Simulation summary

calcium magnesium titanium nitride (Ca3MgTiN4) (No. 52) was studied in DFT-HSE06, where its calculated smallest direct band-gap energy Eg,dir equals 3.25 eV.
Within DFT-HSE06, plumboselite (Pb3O2(SeO3)) is found to have a calculated smallest direct band-gap energy Eg,dir of 3.28 eV.
Within DFT-HSE06, Sc3IF8 (No. 38) is found to have a calculated smallest direct band-gap energy Eg,dir of 3.59 eV.
SnO2 (tin dioxide) (No. 12) was studied in DFT-HSE06, where its calculated smallest direct band-gap energy Eg,dir equals 3.29 eV. Experiment gives SnO2 (P42/mnm) a band gap of 3.47 eV (298 K).
orthorhombic CaZrO3 (Pnma) was studied in DFT-HSE06, where its calculated smallest direct band-gap energy Eg,dir equals 5.68 eV, its density equals 4.63 g/cm^3 and its decomposition energy (negative if stable) equals -20 meV/atom. In the lab, it shows a density of 4.621 g/cm³ (perovskite type, X-ray cell volume).
Pb2O3 (lead sesquioxide) (No. 161) was studied in DFT-HSE06, where its calculated smallest direct band-gap energy Eg,dir equals 1.74 eV.
Within DFT-HSE06, Li3NO4 (No. 31) is found to have a calculated smallest direct band-gap energy Eg,dir of 7.68 eV.
manganese fluoride (Mn4F13) (No. 1) was studied in r2SCAN+rVV10, where its calculated smallest direct band-gap energy Eg,dir equals 0.39 eV.
Within DFT-r2SCAN, InBO3 (indium borate) (No. 58) is found to have a calculated smallest direct band-gap energy Eg,dir of 3.47 eV.
Within DFT-HSE06, HgIBr (mercury(II) bromide iodide) (No. 4) is found to have a calculated smallest direct band-gap energy Eg,dir of 2.90 eV. As measured, HgIBr (alloy, Cmc21) has a band gap of 2.7 eV (approximate absorption edge from UV-vis diffuse reflectance).
Pb2(BO3)F (No. 176) was studied in DFT-HSE06, where its calculated smallest direct band-gap energy Eg,dir equals 4.44 eV and its calculated band gap with SOC equals 4.22 eV.
Within DFT-HSE06, zirconium platinum gallium antimonide (Zr2Pt2GaSb) (No. 31) is found to have a calculated smallest direct band-gap energy Eg,dir of 1.32 eV.
Within DFT-HSE06, cesium gallium bromide (CsGaBr3) (No. 225) is found to have a calculated smallest direct band-gap energy Eg,dir of 1.88 eV.
Within DFT-r2SCAN, K3CdAsTe (Pmc21) is found to have a calculated smallest direct band-gap energy Eg,dir of 0.95 eV.
Within DFT-HSE06, TlPbLuF6 (P-6) is found to have a calculated smallest direct band-gap energy Eg,dir of 3.89 eV, a density of 8.62 g/cm^3 and a decomposition energy (negative if stable) of 50 meV/atom.
Within HSE06+D3, CdGa2S4 (cadmium thiogallate) (No. 82) is found to have a calculated smallest direct band-gap energy Eg,dir of 3.44 eV, a density of 4.13 g/cm^3 and a decomposition energy (negative if stable) of -29 meV/atom. Measurements on CdGa2S4 (I-4) find a smallest direct gap of 3.25 eV (thiogallate, 300 K, forbidden transition, optical) and a density of 4.03 g/cm³ (defect chalcopyrite).